DFT results

With r²SCAN, we obtain for BaPd3Pb2 in P6/mmm (no spin) an atomic volume of 24.1 A^3/atom.

With r²SCAN, we obtain for PtCs3F in Cmcm an atomic volume of 35.1 A^3/atom.

With r2SCAN+rVV10, we obtain for Zr3Mg7As4Se6 in P3m1 (spin-paired calculation) an atomic volume of 20.4 A^3/atom.

Calculations on AlIn2As2Sb in I-4m2 with LDA yield an atomic volume of 27.6 A^3/atom.

As measured, AlSb (F-43m) at ambient pressure has a volume of 28.86 Å³/atom (diffraction). With PBE+SOC, we obtain for aluminium antimonide in F-43m (pressurized to 2 GPa) an atomic volume of 29.2 A^3/atom.

With r2SCAN+rVV10, we obtain for PdCsF6 in R-3 an atomic volume of 16.1 A^3/atom.

Calculations on SeOCl2 in Pnma with r2SCAN+D4 yield an atomic volume of 23.9 A^3/atom.

Calculations on RuIr in P-6m2 with r²SCAN yield an atomic volume of 13.9 A^3/atom.

Measurements on BiSrO2I (Cmcm) find a volume of 22.80 Å³/atom (diffraction). With r2SCANh, we obtain for BiSrO2I in Cmcm an atomic volume of 23.2 A^3/atom.

With r²SCAN, we obtain for Al2NiTa5 in I4/mcm an atomic volume of 16.3 A^3/atom.

With PBE, we obtain for L21 AlTaRu2 an atomic volume of 14.8 A^3/atom.

With PBE, we obtain for ordered TlBiTe0.5Se1.5 in Cm an atomic volume of 32.0 A^3/atom.

Experiment gives Ag2O (Pn-3m) at ambient pressure a volume of 17.50 Å³/atom (diffraction). With WC, we obtain for cubic argentous oxide in Pn-3m (pressurized to 12 GPa) an atomic volume of 15.9 A^3/atom.

In experiments on BaAlGeH (P3m1), the volume is 21.32 Å³/atom (300 K, diffraction). With BLYP, we obtain for BaAlGeH in P3m1 an atomic volume of 23.3 A^3/atom.

Calculations on MgZnO2 in P3m1 with r²SCAN yield an atomic volume of 11.8 A^3/atom.

Calculations on BiMgNa in Pnma with r²SCAN yield an atomic volume of 27.9 A^3/atom.